Formula	Symmetry	Case	experiment	Functional	Remark	Result
rutile ruthenium dioxide	-	point defect P_O, on 1 of 16 sublattice sites	-	DFT (LDA)	doubtful: it includes the strain energy of another functional's geometry	substitution energy 4.2 eV
rutile tin dioxide	P42/mnm, no. 136	rutile-type starting structure	formation enthalpy -577.63 kJ/mol (tetragonal, 298 K)	DFT-PBEsol	-	ΔHf -1.8 eV per atom
KBi intermetallic	Cmcm, no. 63	-	-	r²SCAN+rVV10	-	crystal density 5.07 g/cm3; E_hull (compound itself excluded from the hull) 23 meV/atom; atomisation energy per atom 2.19 eV per atom; density of states at the Fermi level 0.33 per eV per atom
K2NbOBr4	P4mm, no. 99	-	-	r²SCAN+rVV10	-	highest magnetic moment on any atom 0.36 μB; net magnetization 0.00 T; magnetic energy difference ΔE = E_other − EFM (lowest-energy other order) -5 meV per magnetic atom
Au2In3Sn intermetallic	R3m, no. 160	point defect Bi_Sn, on 1 of 4 sublattice sites	-	DFT-r2SCAN	-	substitution energy 0.4 eV
magnesite (magnesium carbonate)	R-3c, no. 167	-	volume 9.30 Å³/atom (diffraction)	rev-vdW-DF2	-	average volume per atom 10 Å³/atom
rubidium tungsten rhenium oxide (Rb5W2ReO12)	P21/m, no. 11	-	-	DFT-r2SCAN	-	ΔHf -2.2 eV per atom
SnGe2SiO8	Pm, no. 6	-	-	MACE-MPA-0 (machine-learned potential)	-	average volume per atom 10 Å³/atom
cesium silver yttrium chloride (Cs2AgYCl6)	Fm-3m, no. 225	-	-	PBE0@PBE	-	computed VBM–CBM gap 6.2 eV
Be	P63/mmc	-	-	DFT-PBEsol	-	near-Fermi-level density of states (DOS, window half-width ≈ 0.2 eV) 0.057 states/eV per atom
K2ZnTe2	I4/mmm	-	-	DFT-r2SCAN	-	crystal density 2.12 g/cm3; E_hull (compound itself excluded from the hull) 185 meV/atom; atomisation energy per atom 2.41 eV per atom
strontium phosphide (Sr2P)	P-3m1, no. 164	-	-	DFT-r2SCAN	-	crystal density 2.64 g/cm3; E_hull (compound itself excluded from the hull) 50 meV/atom; atomisation energy per atom 3.34 eV per atom; density of states at the Fermi level 0.42 per eV per atom